Simulation summary

DFT-r2SCAN run on AgMg4Zn (space group Cmmm) finished: volume = 19.3 Å³/atom
DFT-r2SCAN run on Ni3Sn4 (space group C2/m) finished: volume = 17.7 Å³/atom [experimental value: volume = 17.86 Å³/atom (diffraction)]
r2SCAN+rVV10 run on Pa2Se5 (space group C2/c) finished: volume = 24.9 Å³/atom
r2SCAN+rVV10 run on TaBF8 (space group C2/m) finished: volume = 13.3 Å³/atom
DFT-PBEsol run on KS3 (space group C2) finished: volume = 29.4 Å³/atom
DFT-r2SCAN run on Ag6ZnGa (space group P-1) finished: volume = 17.6 Å³/atom
GFN1-xTB (tight binding) run on TiNbV2N4 (space group P4/mmm), (110)-plane biaxial strain: -1% finished: volume = 8.0 Å³/atom
DFT-PBEsol run on Ba3OS2 (space group P-3m1), under uniaxial strain of +0.8% in the [1-100] direction finished: volume = 27.6 Å³/atom